First-principles data

According to r2SCAN, orthorhombic CsNaTiO3 in Cmcm has a shear modulus of 27.9 GPa, a Young's modulus of 72.7 GPa, a Poisson ratio of 0.30, a density of 4.41 g/cm³, a hydrostatic bulk modulus of 55.2 GPa and a universal anisotropy index of 3.4.
At the r2SCAN level, hexagonal YZrPd4Al2 in P-6m2 shows a shear modulus of 43.3 GPa, a Young's modulus of 117 GPa, a Poisson ratio of 0.35, a density of 7.65 g/cm³, a hydrostatic bulk modulus of 131 GPa and a universal anisotropy index of 0.07.
According to r2SCAN, cubic barium bismuth oxide in Fm-3m has a shear modulus of 60.8 GPa, a Young's modulus of 156 GPa, a Poisson ratio of 0.29, a density of 7.84 g/cm³, a hydrostatic bulk modulus of 121 GPa and a universal anisotropy index of 0.50. As measured, BaBiO3 (C2/m) has a bulk modulus of 157 GPa (high-pressure X-ray diffraction). As measured, BaBiO3 (orthorhombic) has a density of 7.88 g/cm³.
At the r2SCAN level, tetragonal Nb2Ir2GaSb in I-42d shows a shear modulus of 78.6 GPa, a Young's modulus of 207 GPa, a Poisson ratio of 0.32, a density of 11.1 g/cm³, a hydrostatic bulk modulus of 191 GPa and a universal anisotropy index of 0.11.
At the r2SCAN level, tetragonal La2Pd3AuSi4 in P-4m2 shows a shear modulus of 57.8 GPa, a Young's modulus of 151 GPa, a Poisson ratio of 0.30, a density of 8.08 g/cm³, a hydrostatic bulk modulus of 128 GPa and a universal anisotropy index of 0.42.
At the r2SCAN+rVV10 level, C12H18Au2CuN6 in P21 shows a shear modulus of 5.4 GPa, a Young's modulus of 14.1 GPa, a Poisson ratio of 0.31, a density of 2.88 g/cm³, a hydrostatic bulk modulus of 10.8 GPa and a universal anisotropy index of 3.1.
According to r2SCAN, monoclinic CaRuAl11 in C2/m has a shear modulus of 50.1 GPa, a Young's modulus of 128 GPa, a Poisson ratio of 0.27, a density of 3.33 g/cm³, a hydrostatic bulk modulus of 94.0 GPa and a universal anisotropy index of 0.16.
According to r2SCAN, cubic Ti2Co6B in Fm-3m has a shear modulus of 107 GPa, a Young's modulus of 278 GPa, a Poisson ratio of 0.30, a density of 7.89 g/cm³, a hydrostatic bulk modulus of 229 GPa and a universal anisotropy index of 0.14.
At the r2SCAN+rVV10 level, rhombohedral Ba2AgAs in R-3m shows a shear modulus of 12.7 GPa, a Young's modulus of 32.3 GPa, a Poisson ratio of 0.27, a density of 4.87 g/cm³, a hydrostatic bulk modulus of 22.9 GPa and a universal anisotropy index of 1.7.
At the r2SCAN level, triclinic InWO4 in P-1 shows a shear modulus of 77 GPa and a Young's modulus of 204 GPa.
At the r2SCAN level, tetragonal SrRhGa5 in P4/mmm shows a shear modulus of 46.5 GPa, a Young's modulus of 114 GPa, a Poisson ratio of 0.23, a density of 6.57 g/cm³, a hydrostatic bulk modulus of 69.2 GPa and a universal anisotropy index of 0.14.
At the r2SCAN+U level, monoclinic Mn(VO)2(PO4)2 in P21/c shows a shear modulus of 53.0 GPa, a Young's modulus of 134 GPa, a Poisson ratio of 0.27, a density of 3.59 g/cm³, a hydrostatic bulk modulus of 90.2 GPa and a universal anisotropy index of 0.87.
According to r2SCAN+rVV10, monoclinic HI3O8 in P21/c has a shear modulus of 22.7 GPa, a Young's modulus of 55.5 GPa, a Poisson ratio of 0.22, a density of 5.29 g/cm³, a hydrostatic bulk modulus of 31.9 GPa and a universal anisotropy index of 0.54.
At the r2SCAN level, A15 wolfram shows a shear modulus of 144 GPa and a Young's modulus of 375 GPa. Experimentally, W (Im-3m) has a shear modulus of 151.4 GPa (single crystal, 298 K, same in all directions) and a Young's modulus of 415 GPa (293 K).
At the r2SCAN level, hexagonal Ba3Ga2Ge4 in P-62m shows a shear modulus of 36 GPa and a Young's modulus of 86 GPa.
At the r2SCAN+rVV10 level, monoclinic diantimony triselenide (Sb2Se3) in C2/m shows a shear modulus of 18.2 GPa, a Young's modulus of 45.0 GPa, a Poisson ratio of 0.23, a density of 5.75 g/cm³, a hydrostatic bulk modulus of 26.2 GPa and a universal anisotropy index of 1.8. When Sb2Se3 (Pnma) is measured, the bulk modulus is 32.7 GPa (powder, pressure-volume equation of state). When Sb2Se3 (orthorhombic, Pnma) is measured, the density is 5.81 g/cm³.
At the r2SCAN+U level, tetragonal Rb2CoF4 in I4/mmm shows a shear modulus of 20.3 GPa, a Young's modulus of 53.3 GPa, a Poisson ratio of 0.31, a density of 4.33 g/cm³, a hydrostatic bulk modulus of 47.2 GPa and a universal anisotropy index of 0.87.
At the r2SCAN level, monoclinic Sc2Mn3Si4 in P21/c shows a shear modulus of 82.4 GPa, a Young's modulus of 189 GPa, a Poisson ratio of 0.15, a density of 4.66 g/cm³, a hydrostatic bulk modulus of 87.4 GPa and a universal anisotropy index of 0.29.
At the r2SCAN level, tetragonal DyFe4Al8 in I4/mmm shows a shear modulus of 89.4 GPa, a Young's modulus of 215 GPa, a Poisson ratio of 0.20, a density of 5.27 g/cm³, a hydrostatic bulk modulus of 119 GPa and a universal anisotropy index of 0.28.
At the r2SCAN level, tetragonal Sc2CuAu2ZnAl2 in P-4m2 shows a shear modulus of 37.2 GPa, a Young's modulus of 101 GPa, a Poisson ratio of 0.36, a density of 8.41 g/cm³, a hydrostatic bulk modulus of 120 GPa and a universal anisotropy index of 2.1.
According to r2SCAN, tetragonal Ni2IrZn4 in I4/mmm has a shear modulus of 62.6 GPa, a Young's modulus of 166 GPa, a Poisson ratio of 0.32, a density of 9.85 g/cm³, a hydrostatic bulk modulus of 156 GPa and a universal anisotropy index of 2.5.
According to r2SCAN+U, triclinic AlTi2VO6 in P1 has a shear modulus of 94.2 GPa, a Young's modulus of 247 GPa, a Poisson ratio of 0.31, a density of 4.48 g/cm³, a hydrostatic bulk modulus of 215 GPa and a universal anisotropy index of 0.19.
At the r2SCAN+rVV10 level, ThTiO4 in I41/a shows a shear modulus of 40 GPa and a Young's modulus of 111 GPa.
At the r2SCAN level, Ni3PtGa3Al in R3 shows a shear modulus of 70.0 GPa, a Young's modulus of 185 GPa, a Poisson ratio of 0.32, a density of 9.75 g/cm³, a hydrostatic bulk modulus of 172 GPa and a universal anisotropy index of 0.06.
According to r2SCAN, tetragonal YRuIrSi2 in I-4m2 has a shear modulus of 107 GPa, a Young's modulus of 267 GPa, a Poisson ratio of 0.25, a density of 8.85 g/cm³, a hydrostatic bulk modulus of 175 GPa and a universal anisotropy index of 0.13.
According to r2SCAN, tetragonal silver(I) permanganate (AgMnO4) in I41/a has a shear modulus of 13 GPa and a Young's modulus of 36 GPa.
According to r2SCAN, cubic V3Zn3C in Fd-3m has a shear modulus of 111 GPa, a Young's modulus of 276 GPa, a Poisson ratio of 0.24, a density of 7.03 g/cm³, a hydrostatic bulk modulus of 176 GPa and a universal anisotropy index of 0.01.
At the r2SCAN+rVV10 level, orthorhombic La2GeSi2 in Cmcm shows a shear modulus of 41 GPa and a Young's modulus of 103 GPa.
According to r2SCAN+rVV10, La6Bi2Sb3Se in C2/m has a shear modulus of 33.5 GPa, a Young's modulus of 84.3 GPa, a Poisson ratio of 0.26, a density of 6.86 g/cm³, a hydrostatic bulk modulus of 58.3 GPa and a universal anisotropy index of 1.6.
According to r2SCAN, orthorhombic Hf7B6CN2 in Cmmm has a shear modulus of 188 GPa and a Young's modulus of 449 GPa.
At the r2SCAN level, monoclinic La2Ti4O11 in C2/c shows a shear modulus of 60.1 GPa, a Young's modulus of 158 GPa, a Poisson ratio of 0.32, a density of 4.98 g/cm³, a hydrostatic bulk modulus of 140 GPa and a universal anisotropy index of 0.68.
According to r2SCAN+U+rVV10, pyrochroite manganese dihydroxide has a shear modulus of 32.8 GPa, a Young's modulus of 82.7 GPa, a Poisson ratio of 0.26, a density of 3.38 g/cm³, a hydrostatic bulk modulus of 53.2 GPa and a universal anisotropy index of 0.52. When it is measured, the density is 3.268 g/cm³ (pyrochroite, calculated from X-ray cell) and the bulk modulus is 41 GPa (powder, neutron diffraction under pressure).